Calculated properties

We ran the Wannier-Mott model (on r²SCAN's masses and permittivity) on the copper aluminum telluride CuAlTe2 (space group #115) and found that its exciton Bohr radius (Wannier-Mott model) is 43.5 Å and its E_b (Wannier-Mott) is 0.020 eV.
When Re3InSe4Br2 (space group #2) is calculated with r²SCAN+rVV10, the mean atomic volume is 25.1 Å³ per atom.
We ran PBEsol on Y4AsP3 (space group #221) and found that its isotropic shear modulus μ (Hill approximation) is 60.61 GPa, its VRH Young's modulus is 148.2 GPa, its highest Gamma-point phonon wavenumber of the calculated cell is 271.5 cm⁻¹, its E_mix (ref. YAs and YP, both Fm-3m) is 7.353 meV/atom, its VRH Poisson's ratio is 0.223 and its longitudinal acoustic velocity (polycrystalline average) is 5.923 km s⁻¹.
We ran PBEsol on antifluorite Na2O (at 10 GPa) and found that its frequency of the lowest Γ-point optical mode (negative values denote imaginary frequencies) is 286.1 cm⁻¹, its κ_l,avg (300 K) is 20.98 W m⁻¹ K⁻¹ and its κ_l,avg (300 K, no isotope scattering) is 20.98 W m⁻¹ K⁻¹.
When NiSeO4 (space group #63) is calculated with r²SCAN+rVV10, the ρ is 4.91 g/cm3, the signed distance to the hull of all other phases (positive above) is -53 meV/atom and the cohesive energy is 4.10 eV atom⁻¹. Experiment gives it a density of 4.808 g/cm³ (NiSO4 type, 298 K, X-ray density, X-ray powder diffraction).
When OsP2 (space group Immm) is calculated with PBEsol, the heat of formation is -0.16 eV atom⁻¹. Experiment gives OsP2 (Pnnm) a formation enthalpy of -33 kcal/mol, or -0.477 eV/atom (298 K).
We ran SevenNet-l3i5+D3(BJ) (machine-learned potential) on 2H-SnS2 (space group #164) (-2% biaxial strain in the (0001) plane) and found that its mean atomic volume is 22.0 Å³ per atom.
When the calcium lanthanum cobalt boride CaLaCo4B4 (space group #123) is calculated with r2SCAN, the mean atomic volume is 12.8 Å³ per atom.
When the chromium protactinium technetium oxide CrPaTcO6 (space group #149) is calculated with r²SCAN+U, the maximum local magnetic moment is 2.39 μB, the J_s is 0.00 T and the energy of the lowest non-ferromagnetic order relative to the ferromagnetic state is -56 meV per magnetic atom.
We ran PBE on a neutral As vacancy (site 4 of 8) in As4P (space group #8) (30-atom cell, P-rich) (remark: doubtful: it includes the strain energy of another functional's geometry) and found that its ΔE_f is 1.36 eV.
We ran HSE06 on NiSeS (space group #29) and found that its calculated direct band gap is 1.22 eV.
We ran LDA on 8H-SiC (started as P63mc (form 2)) (remark: doubtful: it includes the strain energy of another functional's geometry) and found that its relative energy E_rel vs. the P63mc (form 1) polymorph is 0.17 meV/atom.
When the barium scandium oxide Ba3Sc4O9 (space group #166) is calculated with r2SCAN, the ρ is 5.31 g/cm3 and the signed distance to the hull of all other phases (positive above) is -14 meV/atom.
When the Lu-Zn-Al compound LuZn2Al (space group #225) is calculated with PBE, the ρ is 7.74 g/cm3, the signed distance to the hull of all other phases (positive above) is 98 meV/atom, the cohesive energy is 2.71 eV atom⁻¹ and the DOS at E_F is 0.16 per eV per atom.
We ran r2SCAN on BaPt3Se4 (space group Pm-3n) (no spin) and found that its shear elastic modulus is 38 GPa and its Young's modulus is 101 GPa.
We ran PBE on PbSi2C2Sn (space group #8) (remark: doubtful: it includes the strain energy of another functional's geometry) and found that its heat of formation is 0.41 eV atom⁻¹.
When BeCdSiSe4 (space group #82) is calculated with GW (G₀W₀@r²SCAN), the calculated VBM–CBM gap is 3.06 eV.
We ran r2SCAN on Gd2O2(SeO4) (space group I-42m) and found that its calculated direct band gap is 4.55 eV.
We ran PBE on CaWO4 (space group I41/a) and found that its mean atomic volume is 13.4 Å³ per atom. As measured, it has a volume of 13.02 Å³/atom (298 K, diffraction).
When RbAu(IO3)4 (space group C2) is calculated with HSE06, the calculated VBM–CBM gap is 3.73 eV. In the lab, it shows a band gap of 2.5 eV.
When the indium aluminum arsenide In2AlAs3 (space group #119) is calculated with PBEsol (remark: doubtful: the gap is so narrow that the bands may be inverted), the harmonic mean of the directional hole effective masses is 0.055 m0.
We ran PET-OMat-S+D3(BJ) (machine-learned potential) on a two-dimensional (2D) nanosheet of BiMnSbTe4 (space group #160) (1 layer) and found that its cleaving energy is 0.41 J/m^2.
We ran PBEsol on Mn2SiB2 (space group #65) and found that its mean atomic volume is 8.3 Å³ per atom.
When PaOF3 (space group #9) is calculated with r²SCAN+rVV10, the mean atomic volume is 12.8 Å³ per atom.
When the strontium lead fluoride SrPb3F8 (space group #221) is calculated with PBEsol, the isotropic shear modulus μ (Hill approximation) is 26.23 GPa, the VRH Young's modulus is 70.59 GPa, the highest Gamma-point phonon wavenumber of the calculated cell is 335.1 cm⁻¹, the E_mix (ref. PbF2 and SrF2, both Fm-3m) is -1.599 meV/atom, the VRH Poisson's ratio is 0.345 and the longitudinal acoustic velocity (polycrystalline average) is 3.956 km s⁻¹.
When B1 NaCl (+0.8% uniaxial strain along [110]) is calculated with PBEsol, the mean atomic volume is 22.0 Å³ per atom. In experiments on unstrained NaCl (Fm-3m), the volume is 22.43 Å³/atom (diffraction).
When the vanadium manganese iron silicide VMnFeSi (space group #216) is calculated with PBE, the ρ is 7.08 g/cm3, the signed distance to the hull of all other phases (positive above) is -48 meV/atom, the cohesive energy is 5.23 eV atom⁻¹ and the DOS at E_F is 0.19 per eV per atom.
When LiMg4GaO6 (space group Fmmm) is calculated with HSE06, the heat of formation is -2.55 eV atom⁻¹.
We ran PBE on CaAgAs (space group P4/nmm) and found that its ρ is 5.53 g/cm3, its signed distance to the hull of all other phases (positive above) is 55 meV/atom, its cohesive energy is 3.20 eV atom⁻¹ and its DOS at E_F is 0.01 per eV per atom.
We ran PBEsol on the magnesium zirconium sulfide MgZr2S4 (space group #10) and found that its mean atomic volume is 19.4 Å³ per atom.
We ran r2SCAN on half-Heusler SnPdHf and found that its heat of formation is -0.77 eV atom⁻¹.
We ran r²SCAN+U on Cs2Co2O5 (space group Pmma) and found that its ρ is 4.45 g/cm3 and its signed distance to the hull of all other phases (positive above) is 79 meV/atom.